DFT results

- MnSb2O6 (P42/mnm): r²SCAN+U average partial charge on manganese by Bader partitioning 1.60 e, average partial charge on antimony by Bader partitioning 3.09 e, average partial charge on oxygen by Bader partitioning -1.30 e
- Pb5SSeTe3 (R3m): r²SCAN (remark: doubtful) relative permittivity ε_r (electronic contribution, averaged over directions) 19.61, mean long-wavelength refractive index 4.428
- B-type scandia (C2/m): r²SCAN average volume per atom 11.1 Å³ per atom; vs expt.: Sc2O3 (Ia-3): volume 11.96 Å³/atom (diffraction)
- P63/mmc C(0001) on I4/mmm SnF4(001): r²SCAN+rVV10 (remark: this method failed a lab check: work of separation) work of separation (WoS) 0.296 J m⁻²
- MoMn4Ru3 (P-6m2): r²SCAN shear modulus of elasticity 60 GPa, tensile modulus 160 GPa
- Ta2Nb5Au (I4/mmm): r²SCAN shortest Nb–Au distance 2.85 Å, Nb–Nb nearest-neighbor distance 2.85 Å, shortest Ta–Nb distance 2.85 Å
- C6H14Cl3N2NaO8 (P-1): r²SCAN+rVV10 formation energy relative to the convex hull 167 meV/atom, crystal binding energy relative to isolated atoms 4.22 eV atom⁻¹, density ρ 1.74 g/cm³
- Mg4B6O13 (I-43m): r²SCAN m*_DOS (electrons) 0.62 m0, effective conduction band density of states (300 K) 1.2e+19 per cm³, energy separation to the next conduction band 3.51 eV, hole effective mass m_p* 6.3 m0, hole DOS effective mass 19 m0, effective DOS N_v (T = 300 K) 2.1e+21 per cm³
- C10H14O3S2 (P21): r²SCAN+rVV10 occupation n_3p per S atom 3.4, normalized first moment of the occupied S 3p projected density of states about the VBM -3.54 eV
- Cs2BeO2 (C2/m), neutral oxygen vacancy (V_{O}) (next to 2 Be), vs. pure elements, 30 atoms/cell: MACE-MPA-0+D3(BJ) (machine-learned potential) defect formation energy 5.64 eV
- CsGdCdSe3 (Cmcm), for T = 300 K: r²SCAN+rVV10 phonon frequency below which 50% of the heat is carried 38 cm-1, phonon frequency below which 90% of the heat is carried 105 cm-1
- CuAl4InO8 (R3m), on the lattice of CuAl4GaO8: HSE06 theoretical band-gap energy 2.36 eV
- NiZrSnSe3 (Cmcm): r²SCAN+rVV10 ε″ (interband, 0.5 eV) 4.0, ε″ (interband, 0.75 eV) 3.0, ε″ (interband, 1 eV) 3.5, ε″ (interband, 1.25 eV) 7.4, ε″ (interband, 1.5 eV) 12, ε″ (interband, 2 eV) 21
- Sr2Zn2Ga (C2/m): r²SCAN Drude plasma energy ħΩ_p 3.10 eV, RMS Fermi velocity 4.15 ×10⁵ m/s, ρλ 22.8 ×10⁻¹⁶ Ω m², ω_p,min 2.06 eV, largest intraband plasma frequency 3.83 eV, figure of merit ρλ along the optimal transport axis 15.2 ×10⁻¹⁶ Ω m²
- ScPtAl (Pnma): r²SCAN CIELAB lightness 76, a* 0.00, CIELAB b* 2, CIE 1976 a,b chroma 2
- C5H6MnN2O6 (P21/c): r²SCAN+U+rVV10 shifted to the HSE06 gap refractive index at 589 nm in a direction 14° from the a axis 1.53, n (E ∥ b, λ = 589 nm) 1.83, refractive index at 589 nm at 16° to the c axis 1.85
- Na7BiO6 (R3): PBEsol lowest ω_opt(Γ) (< 0 if imaginary) 79.32 cm-1, relative permittivity ε_r (electronic contribution, averaged over directions) 3.600, mean long-wavelength refractive index 1.897
- ScInF6(10-14) surface (R-3), terminated by 2 F over ScInF2: r²SCAN vertical relaxation of surface fluorine (negative towards the centre of the slab) 0.38 Å
- ZnB12O14(OH)10 (P21/c): SCAN average volume per atom 8.8 Å³ per atom; vs expt.: volume 8.94 Å³/atom (296 K, diffraction)
- ScHfCoSi2 (C2/m): r²SCAN log-log slope of magnetic moment versus volume 4.12, incompressibility K 147 GPa
- Cs4PbO3 (P21): r²SCAN+rVV10 shifted to the HSE06 gap n(0) 1.99, ion-clamped dielectric constant 3.94, refractive index n (λ = 589 nm) 2.09, Δn(λ → ∞) 0.043, birefringence (λ = 589 nm) 0.068, Abbe number 9.7
- NaAuI2 (R-3m): HSE06 theoretical minimum direct energy gap 3.79 eV, theoretical band gap with SOC 3.10 eV, theoretical minimum direct band gap with spin-orbit coupling 3.42 eV
- C6H18Cl3InO3S3 (P-1): r²SCAN+rVV10 occupation n_3p per Cl atom 5.6, normalized first moment of the occupied Cl 3p projected density of states about the VBM -1.15 eV
- BaYSi4N7 (P63mc): r²SCAN m_e* 0.51 m0